DFT results

When Ta<sub>8</sub>Co [I4/mmm] (-1% (001) biaxial strain) is calculated with hybrid DFT (HSE06), the cell volume per atom is 17.0 Å³ per atom.
When LaLuSeS [Cm] is calculated with BEEF-vdW, the cell volume per atom is 24.2 Å³ per atom.
We ran PET-MAD-S 1.6 (machine-learned potential) on PtPd3Ge4 [Pm] and found that its cell volume per atom is 16.3 Å³ per atom.
When Sn<sub>2</sub>SCl<sub>2</sub> [P2<sub>1</sub>/m] is calculated with r²SCAN+rVV10, the cell volume per atom is 27.5 Å³ per atom.
We ran r²SCAN+SOC on ordered Ba<sub>0.5</sub>Sr<sub>0.5</sub>O [P-6m2] ((3,3) superlattice) and found that its cell volume per atom is 18.7 Å³ per atom.
We ran rVV10 on Cl [P21/c] and found that its cell volume per atom is 26.2 Å³ per atom. Measurements on Cl (Cmce) find a volume of 27.53 Å³/atom (22 K, diffraction).
We ran r²SCAN+U on Li<sub>4</sub>Fe<sub>4</sub>V<sub>4</sub>O<sub>15</sub>(OH) [P1] and found that its cell volume per atom is 10.9 Å³ per atom.
We ran r²SCAN+U+rVV10 on MgNi(OH)<sub>2</sub>Cl<sub>2</sub> [P3m1] and found that its cell volume per atom is 12.3 Å³ per atom.
We ran DFT (r2SCAN) on La<sub>3</sub>Pt<sub>4</sub>P<sub>2</sub> [C2/m] and found that its cell volume per atom is 21.8 Å³ per atom.
When Cu<sub>2</sub>Te [Cmcm] is calculated with rVV10, the cell volume per atom is 20.3 Å³ per atom.
When Ni<sub>2</sub>V<sub>4</sub>O<sub>9</sub> [Cc] is calculated with r²SCAN+U, the cell volume per atom is 9.9 Å³ per atom.
We ran DFT (r2SCAN) on Bi<sub>4</sub>MgO<sub>8</sub> [P-1] and found that its cell volume per atom is 15.2 Å³ per atom.
We ran DFT (r2SCAN) on SrLa2In9 [P4/mmm] and found that its cell volume per atom is 27.3 Å³ per atom.
When Na<sub>3</sub>CaCrRe<sub>3</sub>B<sub>8</sub>P<sub>16</sub> [R3m] is calculated with hybrid DFT (HSE06), the cell volume per atom is 14.2 Å³ per atom.
We ran SevenNet-0 (machine-learned potential) on GeSi3 [P-4m2] and found that its cell volume per atom is 21.1 Å³ per atom.
When Ga2SiSe [I-42d] (-0.5% biaxial strain in the (100) plane) is calculated with PBEsol+D3, the cell volume per atom is 22.9 Å³ per atom.